Simulation summary

Formula; Symmetry; measured; Method; Result
MoNa₄O₅; I4, no. 79; -; r²SCAN; computed lowest direct bandgap 3.30 eV
TeSe2; P2; -; HSE06; computed lowest direct bandgap 1.47 eV
OsAsS; Fdd2; -; HSE06; computed lowest direct bandgap 1.67 eV
Zr₂N₂Se; P-3m1, no. 164; -; HSE06; computed lowest direct bandgap 2.48 eV
PtMn₂Te₃I₂; P-3m1, no. 164; -; r2SCAN+rVV10; computed lowest direct bandgap 0.80 eV
SnBaAg₂Se₄; I222, no. 23; -; PBE; computed lowest direct bandgap 0.40 eV
SnPb₂F₆; Cm, no. 8; -; r²SCAN; computed lowest direct bandgap 3.61 eV
WPb₂O₅; C2/m, no. 12; WPb2O5 (C2/c): band gap = 3.4 eV (powder, UV/Vis reflectance edge); HSE06; computed lowest direct bandgap 4.29 eV
RbTaOCl4; P4; -; r2SCANh; "computed lowest direct bandgap 4.41 eV; computed band gap with SOC 4.13 eV; crystal density 3.72 g/cm³"
Ba2InTaO6; Fm-3m; -; HSE06; "computed lowest direct bandgap 5.97 eV; crystal density 7.77 g/cm³; energy above the lowest-energy combination of other phases -65 meV atom⁻¹"
PtCuPS₂; Cmc2₁, no. 36; -; HSE06; computed lowest direct bandgap 1.26 eV
LaAg2GaS4; I-42m; -; HSE06; "computed lowest direct bandgap 1.48 eV; crystal density 5.27 g/cm³; energy above the lowest-energy combination of other phases 69 meV atom⁻¹"